Crystal, Symmetry, experiment, Theory, Volume [Å³/atom]
rhombohedral Mg3Sb2, R-3c, Mg3Sb2 (P-3m1): volume = 26.18 Å³/atom (diffraction), r2SCAN+rVV10, 27